When Sr6Sb6S17 (P212121, Z = 4, diffraction) is measured, the cell volume V is 2910 Å³, or 25.09 Å³ per atom.
Researchers measured LaCl3 (P63/m, Z = 2) and found that its cell volume V is 211.8 Å³, or 26.48 Å³ per atom.
When K3Ir2O6 (R-3, hexagonal axes, 66 atoms per cell, 100 K, diffraction) is measured, the cell volume V is 1059 Å³, or 16.05 Å³ per atom.
When K11In6Bi9 (P-1, Z = 2, diffraction) is measured, the cell volume V is 1900 Å³, or 36.54 Å³ per atom.
When TiSe2 (CdI2 type (C6), P-3m1, Z = 1) is measured, the cell volume V is 65.01 Å³, or 21.67 Å³ per atom.
When AsRh (Pnma, Z = 4, diffraction) is measured, the cell volume V is 120.7 Å³, or 15.09 Å³ per atom.
Researchers measured Y (β, bcc, Im-3m, 2 atoms per cell, 1751 K) and found that its cell volume V is 68.92 Å³, or 34.46 Å³ per atom.
Researchers measured EuSi2 (α-ThSi2 type, I41/amd, 12 atoms per cell, single crystal, single-crystal X-ray diffraction) and found that its cell volume V is 253 Å³, or 21.09 Å³ per atom.
Researchers measured VNi3 (I4/mmm, Z = 2, diffraction) and found that its cell volume V is 89.11 Å³, or 11.14 Å³ per atom.
When C10H10CoI (Cmcm, Z = 4, 150 K, diffraction) is measured, the cell volume V is 990.4 Å³, or 11.25 Å³ per atom.
When CrN (cubic, Fm-3m, 8 atoms per cell) is measured, the cell volume V is 70.86 Å³, or 8.86 Å³ per atom.
When Ca2HN (Fd-3m, 64 atoms per cell, 293 K, diffraction) is measured, the cell volume V is 1042 Å³, or 16.28 Å³ per atom.